DFT results

Formula  Symmetry  Case  lab value  Theory  Remark  Result
Th2CCl3  C2/m, No. 12  -  -  r2SCAN+rVV10  -  theoretical least direct gap 0.65 eV; theoretical band gap with spin-orbit coupling 0.45 eV
Ba6BiAs2Cl3  C2/m, No. 12  -  -  r2SCAN+rVV10  -  energy above hull 42 meV/atom; cohesive energy 4.12 eV/atom; density 4.78 g/cm³; formation energy with spin-orbit coupling -1.956 eV/atom
Sc2CS  R3m, No. 160  +2% biaxial strain in (0001), no Poisson relaxation  -  r2SCAN  -  lowest optical phonon at the zone centre (negative if imaginary) 194.2 cm⁻¹
Pb2TeBr2  R-3m, No. 166  -  -  r2SCAN+rVV10+SOC  -  theoretical band gap 1.18 eV
WPt6Zn  P4/mmm, No. 123  -  -  r2SCAN  -  states at Fermi level with spin-orbit coupling 0.49 per eV per atom; cohesive energy with spin-orbit coupling 5.33 eV/atom
VHf2MoC4  Pmmm, No. 47  -  -  PBEsol  -  density of states within about 0.2 eV of the Fermi level 0.429 states/eV per atom; shear modulus (Hill average) 194.4 GPa; Young's modulus (Hill average) 474.3 GPa; Poisson's ratio (Hill average) 0.220; longitudinal speed of sound in a polycrystal 7.151 km/s; transverse speed of sound in a polycrystal 4.285 km/s
SrZn(SeO4)2  R-3  -  -  HSE06  -  electronic permittivity 3.05; refractive index 1.75; birefringence 0.044; reflectance below the gap 0.074; electronic polarisability 14.9 Å³ per formula unit
Ga12PoS11  P1, No. 1  -  -  HSE06+D3  -  formation energy -0.70 eV/atom
CuMo3S4  P-1  -  -  r2SCAN  -  nearest neighbours (Cu–S) 2.29 Å; nearest neighbours (Mo–S) 2.40 Å
LiLaTiO4  P4/nmm, No. 129  -  -  r2SCAN  -  net magnetic moment 0.00 μB/atom
Si7C  P-43m, No. 215  neutral C vacancy (V_C), C-rich conditions  -  r2SCAN  -  unrelaxed formation energy 2.18 eV
NaYPuBr6  P-31c, No. 163  -  -  r2SCAN+rVV10  -  distance to the next valence band of its spin 0.00 eV
Pd4Se  P-421c, No. 114  -  -  PBEsol+DMFT  -  largest lasting moment of a d shell in the paramagnet 0.031 μB; largest instantaneous moment of a d shell 0.694 μB; mass enhancement of the quasiparticles 1.078
BiMgS2Br  C2/m, No. 12  -  -  r2SCAN  -  mean Bader charge (Bi) 1.37 e; mean Bader charge (Mg) 1.71 e; mean Bader charge (S) -1.13 e; mean Bader charge (Br) -0.81 e
BeAlSiO4(OH)  P21/c, No. 14  -  -  r2SCAN+rVV10  -  theoretical least direct gap 6.45 eV
InAl3N3Sb  Pm  -  -  SevenNet-0 (machine-learned potential)  doubtful: it relaxed to a cell whose proportions differ from the given one's by over 8%  lowest optical phonon at the zone centre (negative if imaginary) 20.87 cm⁻¹
CuMn5(PO4)4  P21, No. 4  -  -  r2SCAN+U  -  elastic constant (C11) 168 GPa; elastic constant (C12) 46.6 GPa; elastic constant (C13) 56.2 GPa; elastic constant (C22) 95.6 GPa; elastic constant (C23) 47.4 GPa; elastic constant (C33) 112 GPa
BaRh2P2  I4/mmm, No. 139  -  -  r2SCAN  -  rms displacement at 298 K (Ba, c) 0.100 Å; rms displacement at 298 K (Ba, perpendicular to c) 0.104 Å; rms displacement at 298 K (Rh, c) 0.093 Å; rms displacement at 298 K (Rh, perpendicular to c) 0.063 Å; rms displacement at 298 K (P, c) 0.088 Å; rms displacement at 298 K (P, perpendicular to c) 0.077 Å
Sb2O3  Pccn  Fe on Sb's site  -  r2SCAN with HSE06 band edges  further charges may be stable  zero phonon line (electron capture at charge 0) 1.87 eV; relaxation energy (electron capture at charge 0) 1.45 eV; mean phonon energy (electron capture at charge 0) 60 meV
lithium aluminium oxide (LiAlO2)  P63/mmc, No. 194  under 8 GPa  -  GLLB-SC  -  mean electron effective mass 0.58 m_e
rock-salt magnesium telluride  -  -  MgTe (P63mc): volume = 32.42 Å³/atom (diffraction)  r2SCAN  -  volume 26.3 Å³/atom
CaMgNiH4  P213  electrons  -  HSE06 + SOC  -  Seebeck coefficient at 600 K (doping 1e+18 per cm³) -779 μV/K; Seebeck coefficient at 600 K (doping 1e+19 per cm³) -581 μV/K; Seebeck coefficient at 600 K (doping 1e+20 per cm³) -383 μV/K; Seebeck coefficient at 600 K (doping 1e+21 per cm³) -192 μV/K
NiZnGa2  Cmcm  -  -  r2SCAN  -  reflectance (450 nm) 63 %; reflectance (550 nm) 58 %; reflectance (633 nm) 56 %; reflectance (650 nm) 56 %
TiPtSi  F-43m, No. 216  -  -  TPSS  -  formation energy -0.87 eV/atom